Simulation summary

Task: estimate the r²SCAN result for Ba5Au2O8 in I4/mmm.
Answer: rms displacement along one axis at 0 K (Ba) 0.039 Å, rms displacement along one axis at 0 K (Au) 0.030 Å and rms displacement along one axis at 0 K (O) 0.060 Å

Task: estimate the r²SCAN+rVV10 result for Li2InAlTe4 in I-4.
Answer: field gradient Vzz (In) -0.04 ×10²¹ V/m², field gradient's asymmetry (In) 0.00, quadrupole coupling size (In) 0.743 MHz, highest NQR line (In) 0.124 MHz, field gradient Vzz (Al) 0.23 ×10²¹ V/m² and field gradient's asymmetry (Al) 0.00

Q: What does r²SCAN0 give for matlockite-type SrFI (at the lattice parameters of BaFI)?
A: The computed band gap is 6.15 eV.

Q: What does r²SCAN give for HfIrCuSn in F-43m?
A: The mean Bader basin volume (Hf) is 13.1 Å³, the mean Bader basin volume (Ir) is 22.8 Å³, the mean Bader basin volume (Cu) is 13.2 Å³ and the mean Bader basin volume (Sn) is 17.6 Å³.

Q: What does LDA give for a (100) slab of TiFePt2 (approximately 8 Å in thickness, {110}-oriented in the parent tetragonal frame, manganese in place of the outermost iron) (remark: doubtful)?
A: The net moment is 0.71 μB per atom.

Task: estimate the r²SCAN result for Sr2CuGe3 in Fmmm.
Answer: resistivity at 300 K 56.0 μΩ cm

Task: estimate the r²SCAN result for Ca2CuGa3 in Pmm2.
Answer: states at the Fermi level per eV per atom of its element (Ca 3d) 0.34, states at the Fermi level per eV per atom of its element (Cu 3d) 0.10, states at the Fermi level per eV per atom of its element (Ga 4s) 0.021 and states at the Fermi level per eV per atom of its element (Ga 4p) 0.47

Task: estimate the HISS result for VNi3 in P63/mmc (at the lattice parameters of VCu3).
Answer: computed band gap 0.00 eV

Q: What does r²SCAN+rVV10 give for amorphous Hf oxynitride with 35% N (remark: a learned potential made the glass)?
A: The harmonic heat capacity (100 K) is 0.110 J/(g K), the harmonic heat capacity (150 K) is 0.159 J/(g K), the harmonic heat capacity (200 K) is 0.198 J/(g K), the harmonic heat capacity (250 K) is 0.228 J/(g K), the harmonic heat capacity (300 K) is 0.250 J/(g K) and the harmonic heat capacity (400 K) is 0.278 J/(g K).

Task: estimate the r²SCAN result for BiInO3 in R3c.
Answer: volume 14.5 Å³ per atom
Experiment gives BiInO3 (Pna21) a volume of 13.99 Å³/atom (diffraction).

Task: estimate the r²SCAN+rVV10 result for BaRhBi in C2/m.
Answer: elastic constant (C11) 63.1 GPa, elastic constant (C12) 34.2 GPa, elastic constant (C13) 24.7 GPa, elastic constant (C22) 102 GPa, elastic constant (C23) 33.8 GPa and elastic constant (C33) 55.6 GPa

Task: estimate the r²SCAN result for Re3S4Br in P21/c.
Answer: volume 24.0 Å³ per atom